Calculated properties

Pt₂Ir₃B₃ [R3m, no. 160] by LDA -> density 18.02 g/cm³, states at Fermi level 0.48 per eV per atom
CrTiH [Amm2, no. 38], (110) surface plane, 6.2 Å thick film by PBE (remark: doubtful: it includes the strain energy of another functional's geometry) -> surface energy 2.29 J/m²
GaPt₂Sc [Fm-3m, no. 225] by WC -> density of states within about 0.2 eV of the Fermi level 0.449 states/eV per atom, mean Fermi velocity 7.008 10⁵ m/s
LiMgHfPd [P4/nmm] by PBEsol -> density 7.09 g/cm³, states at Fermi level 0.57 per eV per atom
RbBr₃ [P2/m, no. 10] by r2SCAN+rVV10 (remark: without LO-TO splitting) -> highest zone-center phonon 212 cm⁻¹
Gd₂B₄C [Immm, no. 71] by r²SCAN -> density 7.34 g/cm³, energy above competing phases 9 meV/atom, cohesive energy 6.35 eV/atom, states at Fermi level 0.21 per eV per atom
CrMgK₂F₆ [I4/mmm, no. 139], under 2.5 GPa pressure by r²SCAN -> largest spin moment on one atom 3.720 μB
ceria (CeO₂), biaxially strained by +2.25% in the (001) plane by PBEsol (remark: without LO-TO splitting) -> highest zone-center phonon 448 cm⁻¹; vs experiment: unstrained CeO2 (fluorite, Fm-3m): highest zone-centre phonon 465 cm⁻¹
ordered Na₀.₅Li₀.₅Cl [Pna2₁, no. 33] by r²SCAN -> density 1.72 g/cm³, cohesive energy 3.34 eV/atom
Rb2Mg8YLuSb8 [C2/m] by RPBE (remark: doubtful: it includes the strain energy of another functional's geometry) -> formation energy -0.52 eV per atom
CuRuW₂ [I4/mmm, no. 139] by PBEsol -> lowest optical phonon at the zone centre (negative if imaginary) 84.05 cm⁻¹, resistivity from phonons at 300 K (in the basal plane) 36.78 μΩ cm, resistivity from phonons at 300 K (along c) 96.26 μΩ cm, electron-phonon coupling constant λ 1.570, electrons' mean free path at 300 K 3.352 nm
BiAl₃Zn₂Ba₄K [P-6m2, no. 187] by phonons alone in r2SCAN, at 300 K -> mean free path of electrons at 300 K 19.3 nm